Calculated properties

DFT (PBEsol) predicts that Hf2TaMn3 (P-3m1) has a net magnetization of 0.00 Bohr magnetons per atom.
GW (G0W0 from r2SCAN) gives Zn5In2S8 (I-4m2) a theoretical band gap of 2.96 eV. As measured, Zn5In2S8 (P3m1) has a band gap of 2.88 eV (powder, diffuse reflectance).
r2SCAN shifted to the HSE06 gap+SOC predicts that TaN (I41md) has a RI (long-wavelength limit) of 4.20, a clamped-ion dielectric permittivity ε(∞) of 17.6, an index of refraction at 589 nm of 5.34, a zero-frequency electronic birefringence Δn(0) of 0.249, a birefringence at 589 nm of 0.423 and a direct-transition absorption onset at α = 1 × 10⁴ cm⁻¹ of 1.10 eV. When TaN (phase not stated) is measured, the refractive index is 3.343 (film, at 632.8 nm).
r2SCAN+rVV10 gives InSi2HS (P3m1) a ρ of 3.256 g/cm³, a ⟨dNN⟩ of 2.075 Å, a lattice constant a of 3.860 Å, a c of 8.066 Å and a mean distance between the indium site and the 4 closest atoms of 2.536 Å.